With r2SCAN, we obtain for the (001) face of barite (barium sulfate) (O termination above O and Ba) a surface energy of 0.4 J/m².
Calculations on C1 Mo2 N3 Ta2 (#6) with MACE-MPA-0 (machine-learned potential) yield a bulk modulus of 363 GPa.
With r2SCAN, we obtain for GaVO4 (gallium vanadate) (#216) (with the lattice vectors of AlVO4) a lowest optical phonon at the zone centre (negative if imaginary) of -155.2 cm⁻¹.
With r2SCAN+rVV10 with HSE06 band edges, we obtain for I-42d ZnCN2(110) on Pm-3m SrTiO3(110) a valence offset (film less substrate) of 1.07 eV and a conduction offset (film less substrate) of 2.65 eV.
Calculations on Ru2AuAl3 (Cmmm) with r2SCAN yield an interband ε2 (3 eV) of 11 and an interband ε2 (5 eV) of 7.4.
With r2SCAN, we obtain for PbCuAsS3 (Pmn21) a gap slope with pressure of 9.6 meV/GPa, a theoretical gap slope with log volume of -0.28 eV, a theoretical least direct gap slope with log volume of 0.09 eV and a hydrostatic bulk modulus of 29.1 GPa.
Calculations on SrMg2Ag9 (R-3m) with r2SCAN yield a reflectance (450 nm) of 80 %, a reflectance (550 nm) of 85 %, a reflectance (633 nm) of 88 % and a reflectance (650 nm) of 88 %.
Calculations on Au1 Ca4 Rh1 (#15) with r2SCAN yield a mean Bader charge (Ca) of 1.20 e, a mean Bader charge (Rh) of -2.31 e and a mean Bader charge (Au) of -2.47 e.
With r2SCAN+U, we obtain for Mn5O8 (C2/m) a Curie Weiss temperature of 90 K.
With r2SCAN, we obtain for Ag2MnSb2S6 (C2/m) a rms displacement at 298 K (Sb, a) of 0.092 Å, a rms displacement at 298 K (Sb, b) of 0.094 Å, a rms displacement at 298 K (S, a) of 0.119 Å and a rms displacement at 298 K (S, b) of 0.115 Å.
Calculations on BaAl2GeS6 (P1) with r2SCAN (remark: signs depend on the cell's orientation) yield a Pockels coefficient (r61) of 1.57 pm/V, a Pockels coefficient (r32) of -1.53 pm/V, a Pockels coefficient (r12) of 1.44 pm/V, a Pockels coefficient (r42) of 1.29 pm/V, a Pockels coefficient (r23) of 1.20 pm/V and a Pockels coefficient (r51) of -1.08 pm/V.
Calculations on Ag1 In1 Pd1 Y1 (#216) with r2SCAN yield a states at the Fermi level per eV per atom of its element (Y 4d) of 0.88, a states at the Fermi level per eV per atom of its element (Pd 4d) of 0.28, a states at the Fermi level per eV per atom of its element (Ag 4d) of 0.080, a states at the Fermi level per eV per atom of its element (In 5s) of 0.029 and a states at the Fermi level per eV per atom of its element (In 5p) of 0.64.
Calculations on RhSnRuO6 (P42nm) with r2SCAN yield a quadrupole coupling size (Ru) of 183 MHz and a highest NQR line (Ru) of 54.7 MHz.
Calculations on Au4 Ga2 In1 (#166) with r2SCAN yield an electrons per atom (filled shells, Ga 4s) of 1.4, a band centre from the Fermi level (filled shells, Ga 4s) of -6.20 eV, an electrons per atom (filled shells, Ga 4p) of 2.0 and a band centre from the Fermi level (filled shells, Ga 4p) of -3.94 eV.
With HSE06, we obtain for O11 Zr6 (010) (#25) (Zr3O6 termination above Zr3O5, from the bulk band edges) a surface ionization energy of 2.9 eV.
Calculations on Cr1 N4 Nb3 (#166) (with the lattice vectors of Hf3CrN4) with PBEsol+DMFT yield a largest lasting moment of a d shell in the paramagnet of 2.352 μB and a largest instantaneous moment of a d shell of 2.722 μB.
With r2SCAN+rVV10, we obtain for 76.5TiO2-14.8Nb2O5-8.6La2O3 glass (mol%) (remark: a learned potential made the glass) a Cahill-Pohl minimum thermal conductivity at 300 K of 1.1 W/(m K), a Cahill-Pohl minimum thermal conductivity at high temperature of 1.2 W/(m K), a longitudinal speed of sound of 5.72 km/s and a transverse speed of sound of 3.00 km/s.
Calculations on In1 Ni4 Sb12 (#204) with r2SCAN (remark: metallic, and in good metals electrons carry most of the heat) yield a bulk over shear modulus of 2.30, a longitudinal sound speed of 4.07 km/s, a transverse sound speed of 2.14 km/s, a mean sound speed of 2.39 km/s, a Debye temperature of 249 K and a minimum lattice thermal conductivity of 0.57 W/(m K).
With HSE06 + SOC, we obtain for the In0.3125Al0.3125Ga0.375As0.625Sb0.375/In0.75Al0.1875Ga0.0625As0.5Sb0.5 heterojunction grown on GaSb(001) an electron barrier from the first layer into the second of -0.113 eV, a hole barrier from the first layer into the second of -0.049 eV, a theoretical first layer's gap of 0.620 eV and a theoretical second layer's gap of 0.457 eV.
With HSE06, we obtain for substitutional Sn on the Ge site at the TiGe2(010)/Ge(001) interface (1.24×10¹⁴/cm²) (remark: an idealized interface; the same calculation in r2SCAN failed its lab check) an electron barrier of 0.62 eV and a hole barrier of 0.13 eV.
With r2SCAN, we obtain for As2 Pd2 Sr1 (#139) a unscreened plasma energy of free electrons of 4.86 eV, a least unscreened plasma energy over polarisations of 4.37 eV, a lowest plasmon of 3.53 eV, a width of clear window above plasmon of 0.00 eV, a plasmonic quality −ε1/ε2 at 633 nm of 0.09 and a sunlight absorbed by an opaque piece of 48 %.
With MACE-MPA-0 (machine-learned potential), we obtain for Al4 As4 In1 P1 (#160) (remark: without LO-TO splitting) a top optical phonon of 413 cm⁻¹.
With a hybrid's calculation of manganese's light (HSE06 ΔSCF on r2SCAN+U's structure, scaled to measurement), we obtain for CaFe2O4-type magnesium aluminate an energy of Mn²⁺'s emission of 2.02 eV.
With r2SCAN, we obtain for Hf1 Zn3 (#221) (with the lattice vectors of NbZn3) a density of states within about 0.2 eV of the Fermi level of 0.542 states/eV per atom and a mean Fermi velocity of 5.298 10⁵ m/s.